When K2AuSb (space group Cmcm, #63) is calculated with DFT (PBEsol), the atomic volume is 32.8 Å³ per atom.
When Cs2Pt3Se5 (space group R-3m) is calculated with HSEsol, the atomic volume is 30.2 Å³ per atom.
We ran r2SCAN meta-GGA on geikielite (MgTiO3) (space group R-3) and found that its atomic volume is 10.2 Å³ per atom. Measurements on it find a volume of 10.25 Å³/atom (diffraction).
We ran DFT (PBEsol) on NaAsCO (space group R3m, #160) and found that its atomic volume is 29.8 Å³ per atom.
We ran r2SCAN meta-GGA on Rb2MgSiO4 (space group I-4, #82) and found that its atomic volume is 15.8 Å³ per atom.
We ran r2SCAN+rVV10 on SO3 (space group P21/c) and found that its atomic volume is 12.7 Å³ per atom. When it is measured, the volume is 13.78 Å³/atom (diffraction).
When SrCaF4 (space group R-3m, #166) is calculated with vdW-DF3-opt2, the atomic volume is 14.8 Å³ per atom.
When GaIn2P3 (space group I-4m2, #119) is calculated with DFT (PBEsol), the atomic volume is 23.9 Å³ per atom.
When silver subfluoride (Ag2F) (space group P-3m1) (+2% uniaxial strain along [1-100]) is calculated with MACE-MPA-0 (machine-learned potential), the atomic volume is 15.5 Å³ per atom. In experiments on unstrained Ag2F (P-3m1), the volume is 14.56 Å³/atom (diffraction).
When PbCoTc2O6 (space group R3) is calculated with r2SCAN+U, the atomic volume is 11.8 Å³ per atom.
When TiAs2O5 (space group Cc) is calculated with r2SCAN+rVV10, the atomic volume is 17.8 Å³ per atom.
We ran DFT-LDA on MgAgSb (space group F-43m) and found that its atomic volume is 21.9 Å³ per atom. Experiment gives MgAgSb (I-4c2) a volume of 22.27 Å³/atom (diffraction).
When RbSn3SbTe5 (space group Cm) is calculated with r2SCAN meta-GGA, the atomic volume is 36.3 Å³ per atom.
We ran DFT (PBE) on LiLuO2 (space group I4_1/amd, #141) and found that its atomic volume is 12.2 Å³ per atom.
When TiSiC2 (space group P3m1, #156) (+1% uniaxial strain along [1-100]) is calculated with DFT (PBE), the atomic volume is 12.0 Å³ per atom.
When CsLa2I4Cl (space group I4/mcm, #140) is calculated with HSE06+D3, the atomic volume is 35.4 Å³ per atom.